Calculations on PaMgSrN₃ in P2₁/m with DFT (r2SCAN) yield a Mg–N nearest-neighbor distance of 2.07 Å, a Pa–N nearest-neighbor distance of 2.22 Å and a Sr–N nearest-neighbor distance of 2.53 Å.
Calculations on CoLa₂MgO₆ in R-3 (-0.8% strain applied along the [0001] axis) with DFT (r2SCAN) yield an atomic volume of 11.3 A^3/atom.
With DFT (r2SCAN), we obtain for NbV2Si in Cmcm a reflectivity (450 nm) of 51 %, a reflectivity (550 nm) of 53 %, a reflectivity (633 nm) of 55 % and a reflectivity (650 nm) of 55 %.
Calculations on the (110) surface of Ta3N5 in Cmcm with DFT (r2SCAN) yield a VBM depth below vacuum of 5.71 eV. In the lab, Ta3N5 (orthorhombic, Cmcm) shows a surface ionisation energy of 6.2 eV (nanostructure, UPS).
Calculations on half-Heusler BiPtCe (T = 300 K) with r²SCAN+rVV10 yield a percentage ratio of third-order to harmonic forces under classical thermal sampling of 17, a four-phonon percentage of the total scattering rate of heat-carrying phonons of 12 and a percentage contribution of tunneling to thermal conductivity of 1.
With DFT (r2SCAN), we obtain for europium borohydride (001) in Pbcn (top layer H, then H) an on-site magnetic moment μ of the outermost Eu atoms of 6.75 μB.
Calculations on the (110) surface of Li3PS4 in Pmn21 with DFT (r2SCAN) yield a surface energy of 0.25 J/m2.
Calculations on RbCaCeBr6 in P-31c with r²SCAN+U yield a m_e* (DOS) of 32 m_0, an effective density of states in the conduction band at 300 K of 4.5e+21 per cm³, a splitting between the lowest CB and the next like-spin CB of 0.00 eV, a ΔE from CBM to opposite-spin CBM of 0.86 eV, a hole DOS effective mass of 22 m_0 and a valence-band effective DOS at 300 K of 2.7e+21 per cm³.
Calculations on C13H12ClNO in P-1 with r²SCAN+rVV10 yield an electron m* at 22° relative to [110] of 1.6 m_0, an electron m* at 3° relative to [1−10] of 2.9 m_0 and an electron m* at 2° relative to the a–b plane normal of 23 m_0.
Calculations on crystalline Mo₃VN₄ on top of a-ZrO₂, interfacial oxygen 2 nm⁻² with r²SCAN with HSE06 band edges (remark: a learned potential made the glass; doubtful) yield a p-SBH of 3.595 eV.
With HSE06 + SOC, we obtain for Ag2MgSnS4 in P-42m an intrinsic Seebeck coefficient along the a axis at 900 K of -628 μV/K and an intrinsic c-axis thermopower at 900 K of -674 μV/K.
With r²SCAN+rVV10, we obtain for amorphous La74Al15Zr6Hf5 oxide (remark: a learned potential made the glass) a density d of 6.05 g/cm³.
With DFT (r2SCAN), we obtain for CuPd₂Mg in Fm-3m a reflectivity (450 nm) of 53 %, a reflectivity (550 nm) of 59 %, a reflectivity (633 nm) of 65 % and a reflectivity (650 nm) of 66 %.
Calculations on AlGa₂Pt₄Ca in R-3m with DFT (r2SCAN) yield an atomic volume of 17.2 A^3/atom.
Calculations on Hf₃Si₂ on top of Si(100), with B segregation with DFT (r2SCAN) yield an energy per unit interface area of 1.04 J/m2.
Calculations on Cd₂HgSe₂S in Cmc2₁ with HSE06+D3 yield a calculated E_g^dir of 1.25 eV, a ρ_calc of 6.37 g/cm³ and a signed distance to the hull of all other phases (positive above) of 21 meV per atom.
Calculations on Ga₂Zn₂Au₇ in C2/m with DFT (r2SCAN) yield a formation energy from the elements of -0.11 eV/atom.
With OFR2, we obtain for chromium monosilicide in P2₁3 an atomic volume of 11.9 A^3/atom. When it is measured, the volume is 12.33 Å³/atom (diffraction).
Calculations on InCdLa₂ in Fm-3m with DFT (r2SCAN) yield an imaginary part of the interband dielectric function at 0.5 eV of 37, an imaginary part of the interband dielectric function at 0.75 eV of 49, an imaginary part of the interband dielectric function at 1 eV of 38, an imaginary part of the interband dielectric function at 1.25 eV of 30, an imaginary part of the interband dielectric function at 1.5 eV of 27 and an imaginary part of the interband dielectric function at 2 eV of 21.
With DFT (PBEsol), we obtain for TaNb₃Zr₂Ge₄ in Pm a formation energy from the elements of -0.64 eV/atom.
With r²SCAN+rVV10, we obtain for (H3O)TcO4 in P1 an atomic volume of 11.0 A^3/atom.
Calculations on GaZn₂Sc in P4/mmm with OFR2 yield an atomic volume of 16.1 A^3/atom.
Calculations on Sn₃MnCsO₈ in P1 with hybrid DFT (HSE06) yield a maximum absolute local magnetic moment on Mn (atomic-sphere integration) of 3.35 μB.
Calculations on Zn₄Au₃PdSr₂ in P-4m2 with DFT (r2SCAN) yield an atomic volume of 20.8 A^3/atom.
With DFT (r2SCAN), we obtain for a self-trapped hole in GaPt₂Zr₂Sb in I-42d (remark: no self-trapped carrier was found) a self-trapping energy E_ST of 0.00 eV.
Calculations on Mg2Y3 in P4/mmm with revTPSS (remark: doubtful: it includes the strain energy of another functional's geometry) yield a formation energy from the elements of -0.08 eV/atom.
Calculations on a sheet of Mo₂WS₅Te in Cm (1-layer) with r²SCAN+D3(BJ) yield an energy of cleavage of 0.44 J/m2.
With DFT (LDA), we obtain for Zn₂MgSSeTe in P1 a calculated E_gap of 1.11 eV.
Calculations on ScAu2Al2 in P4/nmm with DFT (r2SCAN) yield a reflectance dip wavelength of 510 nm and a dip reflectivity R_dip of 48 %.
Calculations on single-layer α-In₂Se₃ (octahedral In down) contacted by Au(111) with r²SCAN+rVV10 with HSE06 band edges (remark: this method failed a lab check: a barrier's change between two contacts, against spectra) yield an n-SBH of -0.425 eV and a p-SBH of 1.96 eV.
Calculations on Al4MnPd5 in P4/mmm with DFT (r2SCAN) (remark: not the ground state) yield an atomic volume of 14.4 A^3/atom.
Calculations on Ti₈V₁₅O₅₆As in R3 with hybrid DFT (HSE06) yield a calculated E_g^dir of 3.50 eV and a calculated E_g (with SOC) of 3.50 eV.